| Crystal | Space group | Case | measured | Theory | Result |
|---|---|---|---|---|---|
| tetragonal LaOCl | P4/nmm | at a pressure of 1.5 GPa | LaOCl (P4/nmm) at ambient pressure: volume 19.47 Å³/atom (293 K, diffraction) | DFT-PBEsol | volume 18.6 Å³/atom |
| trigonal Nb₃C₂S₂ | P3̄m1 | - | - | DFT (r2SCAN) | density 5.89 g/cm³; energy above competing phases 73 meV/atom; cohesive energy 6.65 eV/atom; states at Fermi level 0.49 per eV per atom |
| K2Pt3O4 | R-3m | - | - | DFT (r2SCAN) | density 7.20 g/cm³; energy above competing phases 165 meV/atom; cohesive energy 4.15 eV/atom |
| tetragonal Li₃Cu₅Hf₂S₈ | I4̄m2 | - | - | DFT-PBE | density 4.36 g/cm³; energy above competing phases 18 meV/atom; cohesive energy 4.23 eV/atom |